Simulation summary

Task: estimate the r2SCAN meta-GGA result for In in Im-3m.
Answer: average volume per atom 26.7 Å^3/atom
As measured, In (I4/mmm) has a volume of 26.02 Å³/atom (diffraction).

Q: What does GGA-PBEsol give for tetragonal NiMoTi in I4mm?
A: The average volume per atom is 13.7 Å^3/atom.

Q: What does r2SCAN meta-GGA give for monoclinic In<sub>2</sub>Bi<sub>5</sub>O<sub>12</sub> in C2/m?
A: The average volume per atom is 14.5 Å^3/atom.

Task: estimate the r2SCAN meta-GGA result for orthorhombic Rb<sub>3</sub>CsP<sub>2</sub>Br<sub>10</sub> in Pmm2 (P = 1 GPa).
Answer: average volume per atom 34.2 Å^3/atom

Q: What does r2SCAN+rVV10 give for Na4OI2 in I4/mmm?
A: The average volume per atom is 23.9 Å^3/atom.
In experiments on it, the volume is 24.67 Å³/atom (diffraction).

Task: estimate the r2SCAN+rVV10 result for monoclinic Hf<sub>4</sub>RbCl<sub>5</sub> in P2/c.
Answer: average volume per atom 24.1 Å^3/atom

Q: What does MACE-MPA-0+D3(BJ) (machine-learned potential) give for rhombohedral AlLuH<sub>6</sub> in R-3m?
A: The average volume per atom is 7.7 Å^3/atom.

Q: What does PET-MAD-S 1.6 (machine-learned potential) give for orthorhombic Be<sub>4</sub>Ra<sub>2</sub>As<sub>3</sub>P in Amm2?
A: The average volume per atom is 20.5 Å^3/atom.

Q: What does r2SCAN meta-GGA give for TiCuAl2 in R3m?
A: The average volume per atom is 14.8 Å^3/atom.

Task: estimate the DFT-LDA result for cubic ZnZr<sub>3</sub> in Pm-3n.
Answer: average volume per atom 19.2 Å^3/atom

Task: estimate the r2SCAN meta-GGA result for rhombohedral In<sub>4</sub>B<sub>3</sub>N<sub>6</sub>P in R3m.
Answer: average volume per atom 12.3 Å^3/atom

Q: What does r2SCAN meta-GGA give for monoclinic Ga<sub>4</sub>Ag<sub>2</sub>Ba<sub>3</sub> in C2/m?
A: The average volume per atom is 29.3 Å^3/atom.

Q: What does r2SCAN+rVV10 give for triclinic C<sub>18</sub>H<sub>10</sub>F<sub>8</sub> in P-1?
A: The average volume per atom is 10.1 Å^3/atom.
In experiments on it, the volume is 10.60 Å³/atom (100 K, diffraction).

Task: estimate the optB86b-vdW result for tetragonal RuFeCaGe<sub>2</sub> in I-4m2.
Answer: average volume per atom 17.4 Å^3/atom

Task: estimate the DFT-LDA result for rhombohedral TiInAlZnO<sub>6</sub> in R3.
Answer: average volume per atom 10.2 Å^3/atom

Q: What does r2SCAN meta-GGA give for LiP4N7 in Pmn21?
A: The average volume per atom is 11.4 Å^3/atom.

Task: estimate the r2SCAN meta-GGA result for tetragonal Pa<sub>2</sub>N<sub>2</sub>Po in I4/mmm.
Answer: average volume per atom 20.4 Å^3/atom

Task: estimate the r2SCAN+rVV10 result for orthorhombic Y<sub>4</sub>SbTe<sub>3</sub> in Cmmm.
Answer: average volume per atom 29.1 Å^3/atom

Q: What does GGA-PBEsol give for tetragonal Sn<sub>2</sub>Au<sub>2</sub>Sr in P4/nmm?
A: The average volume per atom is 24.5 Å^3/atom.

Q: What does BEEF-vdW give for trigonal Ga<sub>2</sub>Au<sub>2</sub>ScCa in P-3m1?
A: The average volume per atom is 21.0 Å^3/atom.

Q: What does r2SCAN+rVV10 give for CoGa2S4 in I-4?
A: The average volume per atom is 20.3 Å^3/atom.

Task: estimate the r2SCAN meta-GGA result for rhombohedral ZnRu<sub>3</sub>Y<sub>2</sub> in R-3m.
Answer: average volume per atom 17.8 Å^3/atom

Q: What does r2SCAN meta-GGA give for NbPdSi in Pnma?
A: The average volume per atom is 15.1 Å^3/atom.

Q: What does HSE06+D3(BJ) give for monoclinic ZrHf<sub>2</sub>TeS<sub>4</sub>Se in Cm?
A: The average volume per atom is 23.2 Å^3/atom.